Within rSCAN, GeNiTi half-Heusler is found to have a bulk modulus of 162 GPa.
PdPS in P213 was studied in r2SCAN, where its width of the hyperbolic range of photon energy equals 0.00 eV, its chroma C* equals 11, its lightness L* equals 67, its redness a* equals 2, its yellowness b* equals -11 and its least plasma energy over polarisations equals 2.89 eV.
Within r2SCAN, In₂Pt in Fm3̄m is found to have a density of 10.74 g/cm³, a cohesive energy of 4.10 eV/atom and a states at Fermi level of 0.366 per eV per atom. Measurements on it find a density of 10.94 g/cm³ (damiaoite, given as specific gravity).
ZnSiTe3 in C2/m was studied in r2SCAN, where its calculated band gap equals 1.3 eV.
Fe₇Pd₃Rh₂ in P4̄m2 was studied in r2SCAN, where its density equals 9.59 g/cm³, its energy above competing phases equals 70 meV/atom, its cohesive energy equals 4.75 eV/atom and its states at Fermi level equals 0.48 per eV per atom.
Within PBEsol, CaLi₂Si₃ in P6/mmm is found to have a net moment of 0.0 μB per atom.
Within r²SCAN+rVV10, H₄Na₂Pt in I4/mmm is found to have a density of 4.63 g/cm³ and a cohesive energy of 2.96 eV/atom.
B1 SeSr ((001) biaxial strain, ε = -2.4%) was studied in PET-OMat-S (machine-learned potential), where its energy relative to the unstrained cell equals 12.28 meV/atom and its mean in-plane stress, positive in tension equals -2.838 GPa.
Within EAM (force field), AgAl₃Co in P3m1 is found to have a lowest optical phonon at the zone centre (negative if imaginary) of 84.81 cm⁻¹.
Within PBE, SSe₂Zn₃ in P3m1 (remark: doubtful) is found to have a static permittivity of 10.
CaReF6 in Fm-3m was studied in r2SCAN, where its density equals 3.81 g/cm³ and its cohesive energy equals 4.92 eV/atom.
Within r2SCAN, Ba₂F₆HNa in C2/m is found to have a highest vibration at Γ, without the longitudinal shift of 1426 cm⁻¹.
AuLiSn in P6₃/mmc was studied in r²SCAN, from the optical spectrum, where its plasma energy of the free electrons equals 6.49 eV.
Ag2PbI4 in I422 was studied in r2SCAN, where its calculated least direct gap equals 1.33 eV.
Within PBE, wurtzite AlP is found to have a volume of 21 Å³ per atom.
Within r2SCAN, BO₄Ta in I4₁/a is found to have a density of 8.71 g/cm³, an energy above competing phases of 208 meV/atom and a cohesive energy of 6.97 eV/atom. As measured, BO4Ta (behierite, I41/amd) has a density of 7.86 g/cm³.
A two-dimensional (2D) nanosheet of S₂Ti in P3̄m1 (2L) was studied in LDA, where its cleavage energy equals 0.4 J/m².
Within HSE06, GeIrO₆Sr in P312 is found to have a calculated least direct gap of 1.85 eV and a density of 6.18 g/cm³.
TiRh3 in Pm-3m was studied in PBEsol, where its density of states within about 0.2 eV of the Fermi level equals 0.870 states/eV per atom, its mean Fermi velocity equals 4.204 10⁵ m/s, its shear modulus (Hill average) equals 147.8 GPa, its Young's modulus (Hill average) equals 373.0 GPa, its elastic constant C11 equals 394.5 GPa and its elastic constant C12 equals 193.7 GPa.
Within r2SCAN, HfMnCo2B in P4/mbm is found to have an energy of formation of -0.4 eV per atom.
LaCe3N in Pm-3m was studied in PBE, where its energy of formation equals -0.5 eV per atom.
Within strained cells' stresses (r²SCAN+rVV10), MgSb2I2 in R-3m (temperature: 300, bands: hse06, carriers: holes, doping: 19) is found to have a longitudinal modulus, as AMSET was given it of 34 GPa.
Within PET-OMat-S (machine-learned potential), Ti in P6/mmm is found to have a volume of 17 Å³ per atom. Experiment gives Ti (P63/mmc) a volume of 17.66 Å³/atom (diffraction).
O₁₂P₂Sb₂SiTe in P2₁/m was studied in r²SCAN+rVV10, where its energy of formation equals -2.0 eV per atom.
Within r2SCAN, rhombohedral K2Sn2O3 in R-3m is found to have an energy of formation of -1.6 eV per atom.
Within PBE, CsCl-type InPd ((001) in-plane biaxial strain of +3%, no out-of-plane cell relaxation) is found to have a lowest optical phonon at the zone centre (negative if imaginary) of 106.1 cm⁻¹.
CsYMgTe2Se in Cmcm was studied in r2SCAN, where its energy of formation equals -1.6 eV per atom.
Within r²SCAN+D4, HgI₂ in C2/m is found to have a volume of 41 Å³ per atom. In experiments on HgI2 (P42/nmc), the volume is 39.67 Å³/atom (200 K, diffraction).
Within PBEsol, for the best-conducting or the mean polarisation, MgS₄Zr₂ in P2/m (wavelength: 633, thickness: 10) is found to have an energy of the lowest plasmon for the best-conducting or the mean polarisation of 1.66 eV.
Br₆CdCs₂Sr in P3̄m1 was studied in r²SCAN+rVV10, where its highest vibration at Γ, without the longitudinal shift equals 195 cm⁻¹, its frequency of the strongest Raman line equals 154 cm⁻¹, its scattering efficiency of the strongest Raman line above 50 cm⁻¹ equals 187.4 10⁻⁹ per cm and steradian, its scattering efficiency of all the Raman lines above 50 cm⁻¹, longitudinal ones aside equals 341.3 10⁻⁹ per cm and steradian and its share of the strongest Raman line in the area of all above 50 cm⁻¹, longitudinal ones aside equals 55 %.
Within r²SCAN+rVV10, Sr3Zr2O7 in Cmc21 is found to have a density of 5.26 g/cm³, an energy above competing phases of 11 meV/atom and a cohesive energy of 6.69 eV/atom.
Within VASP (PBEsol with hybrid band edges), Ge, doped with 10^20.15 cm⁻³ Ga, grown at 520 °C with 10^−1 bar of hydrogen, annealed at 300 °C is found to have a log10 of the holes per cm³ of 20.15, a log10 of the compensating charge per cm³ of 12.14 and a supersaturation of -0.0761 eV.